Calculated properties

According to r2SCAN+rVV10 with HSE06 band edges, a bilayer with MoTe$_2$ on top of WSSe has an electron barrier from the lower sheet into the upper of -0.375 eV.
According to r²SCAN, La2 Rh1 Sn6 in #38 has a states at the Fermi level per eV per atom of its element (La 5d) of 0.63, a states at the Fermi level per eV per atom of its element (La 4f) of 0.068, a states at the Fermi level per eV per atom of its element (Rh 4d) of 0.48, a states at the Fermi level per eV per atom of its element (Sn 5s) of 0.021 and a states at the Fermi level per eV per atom of its element (Sn 5p) of 0.31.
According to r2SCAN+rVV10 with HSE06 band edges, cubic SrF$_2$(111) on a cubic HfO$_2$(111) substrate has a valence offset (film less substrate) of -2.59 eV and a conduction offset (film less substrate) of 1.05 eV.
According to r2SCAN+rVV10, Pb1 Te2 in #140 has a calculated band gap of 0.0 eV.
At the r²SCAN level, Nb3Mo9Mn8C4 in R32 shows a bulk modulus of 199 GPa.
According to r2SCAN+D3(BJ), carbon subsulfide in #64 has an electron effective mass of 1.36 electron masses.
According to r²SCAN, ordered Ba$_{0.5}$Ca$_{0.5}$Pd$_5$ in #47 has an interband ε2 (3 eV) of 9.4 and an interband ε2 (5 eV) of 5.3.
According to LDA, CuMnO2 in P-1 has a largest spin moment on one atom of 3.760 μB. Measurements on CuMnO2 (P-1) find an ordered moment of 3.03 μB (triclinic low-temperature crednerite (C-1 setting), for Mn, 4 K, neutron powder diffraction).
According to r²SCAN, ZrCuAl glass (atomic ratio Zr:Cu:Al = 67:28:5) (remark: a learned potential made the glass; this method failed its lab check) has a total thermal conductivity (100 K) of 1.96 W/(m K), a total thermal conductivity (150 K) of 2.76 W/(m K), a total thermal conductivity (200 K) of 3.54 W/(m K), a total thermal conductivity (250 K) of 4.31 W/(m K), a total thermal conductivity (400 K) of 6.62 W/(m K) and a total thermal conductivity (500 K) of 8.17 W/(m K).
According to HSE06, C$_6$H$_4$PbS$_2$ in #14 has a calculated least direct gap of 1.95 eV, a calculated band gap with spin-orbit coupling of 1.55 eV and a calculated least direct gap with spin-orbit coupling of 1.67 eV.
At the r2SCAN with HSE06 band edges level, the As$_{Se}$ defect in fischesserite Ag$_3$AuSe$_2$ shows a transition level above valence band (0/-1) of 0.16 eV and a transition level below conduction band (0/-1) of 0.73 eV.
At the r²SCAN level, the Ga$_{Mg}$-Na$_{Mg}$ associate in magnesium oxide shows a lowest energy found relative to the nearest pair (charge 0, 4.21 Å apart) of -0.07 eV.
At the r²SCAN level, LuScO3 in P63/mmc shows a highest polar longitudinal frequency of 698 cm-1.
According to r2SCAN+rVV10, Ge2 K2 O3 in #166 has a shear modulus of 33 GPa and a Young's modulus of 79 GPa.
At the r²SCAN level, B3 Fe1 Rh6 in #8 shows a states at the Fermi level of 0.68 per eV per atom.
According to HSE06+D3, Sn2O3 in R-3 has a formation energy of -1.5 eV per atom.
At the r2SCAN+U level, Cl6 Rb1 U1 in #166 shows a largest spin moment within a sphere of 1.11 μB.
At the r2SCAN+rVV10 level, chalcopyrite CuBS$_2$(101) covered by orthorhombic Ru$_2$Si(010) shows a shortest distance across of 2.36 Å and an interface dipole of 0.50 eV.
At the HSE06 level, 1T-germanium diiodide shows a calculated band gap of 2.6 eV. Experimentally, it has a band gap of 2.59 eV (optical measurement).
At the r²SCAN level, Ba3 Ge2 O8 Sr1 in #164 (remark: has imaginary modes) shows a most imaginary phonon frequency of -67 cm-1, a highest phonon frequency of 875 cm-1 and a highest longitudinal phonon frequency at gamma of 875 cm-1.
According to HSE06, the (100) Ac1 H1 O2 surface in #4 (17.0 Å slab) has a distance between the film's outermost nuclei of 17.00 Å and a shortest distance between two atoms of 0.959 Å.
According to HSE06 + spin-orbit coupling, holes in Ge1 O6 Sr1 W1 in #149 has a Seebeck coefficient at 900 K (doping 1e+18 per cm³) of 905 μV/K, a Seebeck coefficient at 900 K (doping 1e+19 per cm³) of 707 μV/K, a Seebeck coefficient at 900 K (doping 1e+20 per cm³) of 509 μV/K and a Seebeck coefficient at 900 K (doping 1e+21 per cm³) of 311 μV/K.
At the r²SCAN level, Ba3 Bi1 O6 in #14 shows a log moment slope with log volume of 0.21 and a hydrostatic bulk modulus of 81.7 GPa.
According to DD-r2SCANH with spin-orbit coupling, BaGe2O5 in Cmce has a calculated band gap of 5.2 eV.
At the MS1 level, Pb3 S1 Se2 Te1 Zn1 in #38 shows a hole mass (harmonic mean over directions) of 0.279 m_e.
According to r2SCAN+U, Ni6PdO8 in Fm-3m has a mean Bader charge (Ni) of 1.31 e, a mean Bader charge (Pd) of 1.42 e and a mean Bader charge (O) of -1.16 e.
At the HSE06 level, Cl6 In1 K1 Ti1 Tl1 in #146 (+1% isotropic strain within the (11$\bar{2}$0) plane) shows a magnetic moment of 0.1 μB per atom.
According to optB88-vdW, half-Heusler LiInGe in F-43m has a formation energy of -0.2 eV per atom.
According to r²SCAN, Y6CoCu5 in Immm has a nearest neighbours (Y–Cu) of 2.94 Å and a nearest neighbours (Y–Co) of 2.97 Å.
According to r²SCAN, Cd4SSe3 in Cm (remark: without LO-TO splitting) has a highest zone-center phonon of 257 cm⁻¹.
According to r²SCAN, YInW2N6 in I41/a has a formation energy of -0.7 eV per atom.
According to r²SCAN, Au2 Sr8 Zn1 in #12 has a resistivity times mean free path along worst axis of 46.8 ×10⁻¹⁶ Ω m² and a spin polarisation of current of -10 %.